{"formula": "orthorhombic Mg3Cu3Ga8", "sg": "No. 71", "xc": "DFT-r2SCAN", "remark": "metallic, and in good metals electrons carry most of the heat", "bulk over shear modulus": 2.14, "longitudinal sound speed [km/s]": 4.61, "transverse sound speed [km/s]": 2.47, "mean sound speed [km/s]": 2.76, "Debye temperature [K]": 324, "minimum lattice thermal conductivity [W/(m K)]": 0.83}
{"formula": "monoclinic C8H8Cu2N8", "sg": "No. 14", "xc": "r²SCAN+rVV10", "bulk over shear modulus": 3.21, "longitudinal sound speed [km/s]": 4.79, "transverse sound speed [km/s]": 2.25, "mean sound speed [km/s]": 2.53, "Debye temperature [K]": 341, "minimum lattice thermal conductivity [W/(m K)]": 1.1}
{"formula": "tetragonal Ca2Ag4Zn3Al", "sg": "No. 115", "xc": "DFT-r2SCAN", "remark": "metallic, and in good metals electrons carry most of the heat", "bulk over shear modulus": 6.20, "longitudinal sound speed [km/s]": 3.63, "transverse sound speed [km/s]": 1.32, "mean sound speed [km/s]": 1.50, "Debye temperature [K]": 164, "minimum lattice thermal conductivity [W/(m K)]": 0.47}
{"formula": "Lu2Mo3O12", "sg": "Pbcn", "xc": "DFT-r2SCAN", "bulk over shear modulus": 1.64, "longitudinal sound speed [km/s]": 3.74, "transverse sound speed [km/s]": 2.17, "mean sound speed [km/s]": 2.41, "Debye temperature [K]": 264, "minimum lattice thermal conductivity [W/(m K)]": 0.61}
{"formula": "Sc4GeN3", "sg": "P63/mmc", "xc": "DFT-r2SCAN", "remark": "metallic, and in good metals electrons carry most of the heat", "bulk over shear modulus": 1.35, "longitudinal sound speed [km/s]": 8.38, "transverse sound speed [km/s]": 5.12, "mean sound speed [km/s]": 5.65, "Debye temperature [K]": 710, "minimum lattice thermal conductivity [W/(m K)]": 1.8}
{"formula": "Pt4Zn3In", "sg": "I4/mmm", "xc": "DFT-r2SCAN", "remark": "metallic, and in good metals electrons carry most of the heat", "bulk over shear modulus": 2.80, "longitudinal sound speed [km/s]": 4.30, "transverse sound speed [km/s]": 2.12, "mean sound speed [km/s]": 2.38, "Debye temperature [K]": 287, "minimum lattice thermal conductivity [W/(m K)]": 0.78}
{"formula": "hexagonal Y3CrAl3Sn2", "sg": "No. 189", "xc": "DFT-r2SCAN", "remark": "metallic, and in good metals electrons carry most of the heat", "bulk over shear modulus": 1.39, "longitudinal sound speed [km/s]": 5.32, "transverse sound speed [km/s]": 3.22, "mean sound speed [km/s]": 3.56, "Debye temperature [K]": 377, "minimum lattice thermal conductivity [W/(m K)]": 0.83}
{"formula": "Er-211 (BaEr2CuO5)", "xc": "DFT-r2SCAN", "bulk over shear modulus": 1.84, "longitudinal sound speed [km/s]": 5.33, "transverse sound speed [km/s]": 2.99, "mean sound speed [km/s]": 3.33, "Debye temperature [K]": 418, "minimum lattice thermal conductivity [W/(m K)]": 1.1}
{"formula": "LuRu2Si2", "sg": "I4/mmm", "xc": "DFT-r2SCAN", "remark": "metallic, and in good metals electrons carry most of the heat", "bulk over shear modulus": 2.03, "longitudinal sound speed [km/s]": 5.63, "transverse sound speed [km/s]": 3.07, "mean sound speed [km/s]": 3.42, "Debye temperature [K]": 404, "minimum lattice thermal conductivity [W/(m K)]": 1.0}
{"formula": "rhombohedral Co2Ti3W(PO4)6", "sg": "No. 146", "xc": "r²SCAN+U", "bulk over shear modulus": 2.50, "longitudinal sound speed [km/s]": 7.41, "transverse sound speed [km/s]": 3.79, "mean sound speed [km/s]": 4.24, "Debye temperature [K]": 546, "minimum lattice thermal conductivity [W/(m K)]": 1.6}
{"formula": "LiBNH5", "sg": "Pbca", "xc": "r²SCAN+rVV10", "bulk over shear modulus": 1.83, "longitudinal sound speed [km/s]": 5.87, "transverse sound speed [km/s]": 3.30, "mean sound speed [km/s]": 3.67, "Debye temperature [K]": 564, "minimum lattice thermal conductivity [W/(m K)]": 1.8}
{"formula": "paraelectric LiTaO3", "lab value": "LiTaO3 (R3c): longitudinal speed of sound 6.16 km/s, transverse speed of sound 3.6 km/s, Debye temperature 504 K (single crystal, from elastic constants, tantalum-rich crystal, from measured elastic constants)", "xc": "DFT-r2SCAN", "bulk over shear modulus": 1.48, "longitudinal sound speed [km/s]": 6.52, "transverse sound speed [km/s]": 3.89, "mean sound speed [km/s]": 4.30, "Debye temperature [K]": 583, "minimum lattice thermal conductivity [W/(m K)]": 1.6}
{"formula": "tetragonal FeRhGe", "sg": "No. 129", "xc": "DFT-r2SCAN", "remark": "metallic, and in good metals electrons carry most of the heat", "bulk over shear modulus": 2.97, "longitudinal sound speed [km/s]": 5.38, "transverse sound speed [km/s]": 2.59, "mean sound speed [km/s]": 2.91, "Debye temperature [K]": 363, "minimum lattice thermal conductivity [W/(m K)]": 1.0}
{"formula": "cubic YMgPtAg", "sg": "No. 216", "xc": "DFT-r2SCAN", "remark": "metallic, and in good metals electrons carry most of the heat", "bulk over shear modulus": 5.07, "longitudinal sound speed [km/s]": 3.69, "transverse sound speed [km/s]": 1.46, "mean sound speed [km/s]": 1.65, "Debye temperature [K]": 182, "minimum lattice thermal conductivity [W/(m K)]": 0.50}
{"formula": "triclinic Ge7Si9", "sg": "No. 1", "xc": "DFT-r2SCAN", "bulk over shear modulus": 1.35, "longitudinal sound speed [km/s]": 6.77, "transverse sound speed [km/s]": 4.14, "mean sound speed [km/s]": 4.57, "Debye temperature [K]": 491, "minimum lattice thermal conductivity [W/(m K)]": 1.1}
{"formula": "cubic ZrIrBi", "sg": "No. 216", "xc": "DFT-r2SCAN", "bulk over shear modulus": 2.32, "longitudinal sound speed [km/s]": 4.34, "transverse sound speed [km/s]": 2.27, "mean sound speed [km/s]": 2.54, "Debye temperature [K]": 268, "minimum lattice thermal conductivity [W/(m K)]": 0.62}
{"formula": "tetragonal Ca2Au4ZnSi3", "sg": "No. 115", "xc": "DFT-r2SCAN", "remark": "metallic, and in good metals electrons carry most of the heat", "bulk over shear modulus": 3.23, "longitudinal sound speed [km/s]": 4.00, "transverse sound speed [km/s]": 1.87, "mean sound speed [km/s]": 2.11, "Debye temperature [K]": 235, "minimum lattice thermal conductivity [W/(m K)]": 0.60}
{"formula": "CuMgPt2O6", "sg": "Cmmm", "xc": "DFT-r2SCAN", "bulk over shear modulus": 3.29, "longitudinal sound speed [km/s]": 5.73, "transverse sound speed [km/s]": 2.66, "mean sound speed [km/s]": 3.00, "Debye temperature [K]": 404, "minimum lattice thermal conductivity [W/(m K)]": 1.3}
{"formula": "VMo5Cr4", "sg": "P4/mmm", "xc": "DFT-r2SCAN", "remark": "metallic, and in good metals electrons carry most of the heat", "bulk over shear modulus": 2.17, "longitudinal sound speed [km/s]": 6.51, "transverse sound speed [km/s]": 3.48, "mean sound speed [km/s]": 3.89, "Debye temperature [K]": 483, "minimum lattice thermal conductivity [W/(m K)]": 1.3}
{"formula": "monoclinic Y3CuSi3", "sg": "No. 12", "xc": "DFT-r2SCAN", "remark": "metallic, and in good metals electrons carry most of the heat", "bulk over shear modulus": 1.40, "longitudinal sound speed [km/s]": 6.18, "transverse sound speed [km/s]": 3.74, "mean sound speed [km/s]": 4.14, "Debye temperature [K]": 453, "minimum lattice thermal conductivity [W/(m K)]": 1.0}
{"formula": "rhombohedral Li7TaO6", "sg": "No. 146", "xc": "DFT-r2SCAN", "bulk over shear modulus": 1.61, "longitudinal sound speed [km/s]": 6.69, "transverse sound speed [km/s]": 3.90, "mean sound speed [km/s]": 4.33, "Debye temperature [K]": 616, "minimum lattice thermal conductivity [W/(m K)]": 1.8}
{"formula": "Rh5AuGa4", "sg": "P4/mmm", "xc": "DFT-r2SCAN", "remark": "metallic, and in good metals electrons carry most of the heat", "bulk over shear modulus": 2.54, "longitudinal sound speed [km/s]": 5.14, "transverse sound speed [km/s]": 2.61, "mean sound speed [km/s]": 2.93, "Debye temperature [K]": 362, "minimum lattice thermal conductivity [W/(m K)]": 0.99}
{"formula": "CrNi5Sb", "sg": "P4/mmm", "xc": "DFT-r2SCAN", "remark": "metallic, and in good metals electrons carry most of the heat", "bulk over shear modulus": 2.43, "longitudinal sound speed [km/s]": 5.50, "transverse sound speed [km/s]": 2.83, "mean sound speed [km/s]": 3.17, "Debye temperature [K]": 403, "minimum lattice thermal conductivity [W/(m K)]": 1.1}
{"formula": "tetragonal CaCoRhGe2", "sg": "No. 119", "xc": "DFT-r2SCAN", "remark": "metallic, and in good metals electrons carry most of the heat", "bulk over shear modulus": 1.57, "longitudinal sound speed [km/s]": 5.22, "transverse sound speed [km/s]": 3.07, "mean sound speed [km/s]": 3.40, "Debye temperature [K]": 393, "minimum lattice thermal conductivity [W/(m K)]": 0.96}
{"formula": "Y6MnTe2", "sg": "P-62m", "xc": "r²SCAN+rVV10", "remark": "metallic, and in good metals electrons carry most of the heat", "bulk over shear modulus": 1.68, "longitudinal sound speed [km/s]": 4.26, "transverse sound speed [km/s]": 2.45, "mean sound speed [km/s]": 2.72, "Debye temperature [K]": 269, "minimum lattice thermal conductivity [W/(m K)]": 0.56}
{"formula": "triclinic (C4H6O2N2)(C2H2O4)·2H2O", "sg": "No. 2", "xc": "r²SCAN+rVV10", "bulk over shear modulus": 2.60, "longitudinal sound speed [km/s]": 4.35, "transverse sound speed [km/s]": 2.19, "mean sound speed [km/s]": 2.46, "Debye temperature [K]": 358, "minimum lattice thermal conductivity [W/(m K)]": 1.2}
{"formula": "paratellurite (TeO2)", "lab value": "longitudinal speed of sound 3.512 km/s (tetragonal, 298 K, Hill average from single-crystal constants, ultrasonic pulse), transverse speed of sound 0.617 km/s (slow shear wave), mean speed of sound 1.907 km/s (single crystal, 303 K), Debye temperature 232 K (calorimetric, specific heat down to 0.06 K)", "xc": "DFT-r2SCAN", "bulk over shear modulus": 1.96, "longitudinal sound speed [km/s]": 3.38, "transverse sound speed [km/s]": 1.86, "mean sound speed [km/s]": 2.07, "Debye temperature [K]": 250, "minimum lattice thermal conductivity [W/(m K)]": 0.65}
{"formula": "orthorhombic Y4MgAg3", "sg": "No. 47", "xc": "DFT-r2SCAN", "remark": "metallic, and in good metals electrons carry most of the heat", "bulk over shear modulus": 2.24, "longitudinal sound speed [km/s]": 4.11, "transverse sound speed [km/s]": 2.17, "mean sound speed [km/s]": 2.43, "Debye temperature [K]": 248, "minimum lattice thermal conductivity [W/(m K)]": 0.56}